| formula | space group | case | method | remark | result | measured |
|---|---|---|---|---|---|---|
| RbPaV2O8 | P-3m1 | - | r²SCAN shifted to the HSE06 gap | - | refractive index for 589 nm light polarised normal to the c axis 1.89; RI at 589 nm (along c) 1.96 | - |
| Ca₂Pd₆P₃ | P6̄2m | - | r2SCAN | - | formation energy -0.86 eV atom⁻¹ | - |
| KCr5S8 | C2/m | at 300 K | r2SCAN | - | cubic anharmonic force as a percentage of the harmonic force at classical thermal displacements 16; percentage contribution of four-phonon processes to the scattering of heat-carrying phonons 18; percent of lattice heat conduction due to interband phonon tunneling 5 | - |
| LiSbS₂ | C2/c | - | HSE06 with spin–orbit coupling | - | undoped Seebeck coefficient at 600 K in the density-of-states scattering model 652 μV/K; undoped Seebeck coefficient at 900 K in the density-of-states scattering model 422 μV/K | - |
| Sr₃Ru₄Sn₄ | I4̄3m | - | r2SCAN | - | average volume of strontium atoms by Bader partitioning 20.3 Å³; average volume of ruthenium atoms by Bader partitioning 21.6 Å³; average volume of tin atoms by Bader partitioning 30.0 Å³ | - |
| 1L-MoTe₂ supported on Al(110) | - | - | r²SCAN+rVV10 | - | unrelaxed interfacial cleavage energy 0.575 J m-2; interlayer distance 2.81 angstrom; contact work function 4.01 eV | - |
| AuCu3-type USn₃ | - | - | MACE-MPA-0 (machine-learned potential) | not the ground state | longitudinal acoustic velocity (polycrystalline average) 3.465 km s⁻¹; polycrystalline transverse sound velocity 1.623 km s⁻¹; θ_D from the mean sound velocity 185.6 K | Debye temperature 250 K (powder, Mössbauer lattice temperature at the Sn site, using bare 119Sn mass, 119Sn Mössbauer spectroscopy) |
| Ba2Co4Si5 | Cmcm | - | r2SCAN | - | average volume of barium atoms by Bader partitioning 22.4 Å³; average volume of cobalt atoms by Bader partitioning 14.0 Å³; average volume of silicon atoms by Bader partitioning 16.4 Å³ | - |
| BaYAgTe₃ | Cmcm | - | HSE06+D3 | - | K_HSE06 44 GPa; shear modulus (HSE06) 25 GPa; HSE06 Young's modulus 62 GPa; v_m 2.153 km s⁻¹; G_min 13.9 GPa | - |
| C₆H₈Cl₂N₄O₈ | P2₁/c | - | r²SCAN+rVV10 | - | energy above the convex hull 771 meV per atom; crystal binding energy relative to isolated atoms 4.04 eV atom⁻¹; mass density 2.03 g/cm3 | - |
| Ti6O | P-31c | - | r2SCAN | - | O NQCC (absolute value) 0.109 MHz; highest O NQR frequency 0.033 MHz | - |
| amorphous B₀.₄C₀.₂₄N₀.₃₆:H (50 at.% H, density 1.810 g/cm³) | - | - | r²SCAN+rVV10 | a learned potential made the glass; the glass is under strong stress; this method failed its lab check; its conductivities tend to be low | AF thermal conductivity at 100 K 0.405 W/(m·K); AF thermal conductivity at 150 K 0.611 W/(m·K); AF thermal conductivity at 200 K 0.772 W/(m·K); AF thermal conductivity at 250 K 0.900 W/(m·K); AF thermal conductivity at 400 K 1.16 W/(m·K); AF thermal conductivity at 500 K 1.26 W/(m·K) | - |
| Sr₅Ge₂Si | I4/mcm | - | r2SCAN | - | real permittivity ε′ at 633 nm 15; dielectric loss factor ε″ at 633 nm wavelength 11 | - |
| BaMoO₄ | C2/m | - | r2SCAN | - | band gap pressure coefficient 16.7 meV/GPa; calculated dE_g/d ln V -0.63 eV; calculated dE_g^dir/d ln V -0.79 eV; bulk modulus 37.5 GPa | BaMoO4 (scheelite, I41/a): bulk modulus 56 GPa (high-pressure synchrotron powder X-ray diffraction) |
| CaMgPt₄ | F4̄3m | - | r2SCAN | - | principal EFG component V_zz at the Ca site 0.00 ×10²¹ V/m²; principal EFG component V_zz at the Mg site 0.00 ×10²¹ V/m² | - |
| ordered Cs₀.₂₅Rb₀.₅Li₀.₂₅F | Imm2 | - | SG4 | - | hole effective mass m_h* harmonically averaged over directions 4.319 m0 | - |